DFT results

Within DD-RSH-CAM, Mo_{V} in rhombohedral Mg3V2O8 (R-3m) is found to have a (+1/0) charge transition level above the VBM of 4.69 eV and a (+1/0) charge transition level below the CBM of 2.23 eV. BaSrRhAs (Amm2) was studied in r²SCAN+rVV10, where its ε_1 at 633 nm equals 12 and its Im(ε) at 633 nm equals 23. Within PBEsol, the (11-20) face of hexagonal Ti3Se4 (P63/m) is found to have a surface energy γ of 0.80 J m⁻². Within r2SCAN, orthorhombic SrYAg10 (Pmmm) is found to have a bare Drude plasma energy of 5.27 eV, a lowest principal unscreened plasma frequency of 4.12 eV, an energy of the lowest-lying plasmon of 7.73 eV, a −ε_1/ε_2 at 633 nm of 1.9, an absorptance averaged over the solar spectrum in the opaque limit of 23 % and a VLT (10 nm film) of 49 %. Al on Mg's site in Mg3ZnSe4 (P-43m) (in the growth that favours it most) was studied in r²SCAN+rVV10 with HSE06 band edges, where its charge-state +1 formation energy (E_F at the VB maximum) equals -2.08 eV, its charge-state 0 formation energy (E_F at the VB maximum) equals 1.11 eV and its charge-state -1 formation energy (E_F at the VB maximum) equals 4.79 eV. Within r²SCAN+rVV10, KLiSe (P4/nmm) is found to have a density ρ of 2.89 g cm⁻³, an energy relative to competing phases of -59 meV atom⁻¹ and an atomization energy per atom of 3.16 eV atom⁻¹. trigonal CdSnVF6 (P-31c) was studied in r²SCAN + SOC, where its orbital magnetic moment of vanadium with spins along c equals -0.029 μB and its μ_orb of V (spins ∥ [1 −1 0]) equals -0.029 μB. triclinic FeSi4As4 (P1) was studied in r2SCAN, where its maximum TSM electromechanical coupling k² equals 0.3 %, its highest transverse thin-film piezoelectric coefficient e_31,f equals 0.25 C/m² and its energy harvesting figure of merit in the optimum orientation equals 0.33 GPa. Within r²SCAN+rVV10, orthorhombic NdOF (Pnma) is found to have a formation energy per atom of -4.14 eV atom⁻¹. In experiments on NdOF (R-3m), the formation enthalpy is -1202 kJ/mol (powder, 298 K, oxide melt drop solution calorimetry). FeTa2O6 (P42/mnm) was studied in r²SCAN+U, where its mean α_L (1000 K) equals 6.5 ×10⁻⁶ K⁻¹ and its mean α_L (1300 K) equals 6.6 ×10⁻⁶ K⁻¹. monoclinic K2La2PaSe6 (C2/m) was studied in r²SCAN+rVV10, where its avg. Bader charge (K) equals 0.82 e, its avg. Bader charge (La) equals 1.85 e, its avg. Bader charge (Pa) equals 2.12 e and its avg. Bader charge (Se) equals -1.24 e. Sr5CaCd4 (P4/mmm) (+2% biaxial strain in the (001) plane) was studied in r2SCAN, where its a-axis lattice constant equals 4.134 Å, its c equals 21.63 Å, its density ρ equals 4.168 g cm⁻³, its average nearest-neighbor distance equals 3.571 Å, its minimum first-shell distance around Ca equals 4.134 Å and its longest Ca–X distance (X = first-shell neighbor) equals 4.147 Å. Within r²SCAN+rVV10, a WSeS/ZrSSe van der Waals heterostructure is found to have an interfacial binding energy (E_b) of 15.6 meV Å⁻², an interfacial distance of 3.36 Å and an interlayer dipole step of -0.0533 eV. Within r2SCAN, rhombohedral ordered Y2ZnIn0.5Al0.5 (R-3m) is found to have an avg. Bader vol. (Y) of 17.9 Å³, an avg. Bader vol. (Zn) of 26.4 Å³, an avg. Bader vol. (In) of 35.1 Å³ and an avg. Bader vol. (Al) of 31.8 Å³. Within HSE06, monoclinic Rb2Li2HfO4 (C2/m) is found to have a calculated energy band gap of 5.38 eV. Within r²SCAN+rVV10, orthorhombic Sr3Pd2Sb3 (Cmcm) is found to have an optical reflectivity R at 450 nm of 39 %, an optical reflectivity R at 550 nm of 40 %, an optical reflectivity R at 633 nm of 41 % and an optical reflectivity R at 650 nm of 42 %.